DFT results

| formula | symmetry | system | theory | remark | computed band gap [eV] | measured |
|---|---|---|---|---|---|---|
| Ba2Sr2La2Cu6O13 | Fmm2, no. 42 | - | HSE06 | - | 2.42 | - |
| Ti3Tc2Ag | P4/mmm, no. 123 | - | r2SCAN | - | 0.00 | - |
| NaY2AgSe4 | P2/m, no. 10 | P = 4 GPa | HSE06 | - | 2.32 | - |
| CaScBO4 | P21/m, no. 11 | - | r2SCAN | - | 4.11 | - |
| Ca3O2(AsO4) | Cmc21, no. 36 | - | HSE06 | - | 2.46 | - |
| Hf2AlN | R-3m, no. 166 | (11-20) surface, film thickness 6.3 Å | HSE06 | - | 0.00 | - |
| alpha-silicon nitride | - | +1.5% equibiaxial strain in (11-20) | HSEsol | - | 6.06 | unstrained Si3N4 (P31c): optical gap 5.6 eV (powder, diffuse reflectance edge) |
| MgTaNb2 | Cmme, no. 67 | - | r2SCAN | - | 0.00 | - |
| AgAlSeTe | I212121, no. 24 | - | TPSSh | - | 1.90 | - |
| ScZr7 | Immm | - | OFR2 | - | 0.00 | - |
| LaZn3As3 | Ama2, no. 40 | - | HSE06 | - | 0.69 | - |
| selenium disulfide | C2, no. 5 | - | HSE06 | - | 2.33 | - |
| ScInGa2N4 | P3m1 | - | r²SCAN+SOC | - | 1.52 | - |
| chalcopyrite CuAlS2 | I-42d | - | HSE06+D3 | - | 3.14 | band gap 3.49 eV (chalcopyrite, direct) |
| MgRh2Si | Fm-3m | (110) surface, 6.3 Å film | LDA | - | 0.00 | - |
| CoAg4Ni3 | Pm | - | PBEsol | doubtful | 0.00 | - |
| MgHgZnSe3 | Cm, no. 8 | - | HISS | - | 2.11 | - |
| Ti2GaSi | Amm2 | - | r2SCAN | - | 0.00 | - |
| PdSeICl | P-1, no. 2 | - | HSE06 | - | 1.39 | - |
| AuGeP | R3m, no. 160 | - | HSE06 | - | 1.31 | - |
| Tl2InSbBr6 | R3, no. 146 | - | r²SCAN+rVV10 | - | 1.95 | - |
| PbHg2ZnTe4 | Pmm2, no. 25 | - | evGW0@r²SCAN | - | 0.81 | - |
| rock-salt europium(II) telluride | - | r2SCAN+rVV10 optimized structure | HISS | - | 1.15 | optical gap 2.0 eV (300 K, absorption edge, Eu 4f to 5d) |
| SnPt3S4Se4 | Cm, no. 8 | ultrathin sheet, 2 ML | rVV10 | - | 0.70 | - |
| Sr13Mn8O30 | P-1 | - | r²SCAN+U | - | 0.40 | - |
| DySi3O | P21/m, no. 11 | - | HSE06 | 4f levels left out | 1.31 | - |
| Cr | Pm-3n | (001) surface, 12.9 Å film | LDA | - | 0.00 | bulk Cr (phase not stated): band gap 0 eV (metallic, no gap) |
| WNi4 | I4/m, no. 87 | uniaxial strain ∥ [100]: +2%, transverse dimensions constant | PBEsol | - | 0.00 | - |
| Ga3AlN3As | R3m, no. 160 | - | PBEsol | - | 0.00 | - |
| AsTe2 | C2/m, no. 12 | - | HSE06 | - | 0.00 | - |
| WPtCu | P4/nmm, no. 129 | +2% equibiaxial strain in (110) | r2SCAN | - | 0.00 | - |
| MgFeF4 | Cmmm | - | HSE06 | - | 3.88 | - |